Crystal	Space group	System	Functional	Volume [Å³/atom]	experimental value
Na2TiSi4O11·2H2O	P2_1/c	-	r²SCAN	11.1	volume 11.09 Å³/atom (diffraction)
CuAu2Si	P4/mmm	-	r²SCAN	15.4	-
ZrHfSr2O6	Cm	-	r²SCAN	15.2	-
InScY2N4	Cmmm	under 8 GPa	PBEsol	12.6	-
InZn2LaMg	F222	-	r²SCAN	22.5	-
SrCd4Ge3	P4/mmm	-	r²SCAN	23.7	-
AuCu3-type YTl3	Pm-3m	-	r²SCAN+rVV10	26.1	volume 25.71 Å³/atom (diffraction)
C36 Fe2Sc	P6_3/mmc	-	r²SCAN	14.6	Fe2Sc (Fd-3m): volume 14.53 Å³/atom (diffraction)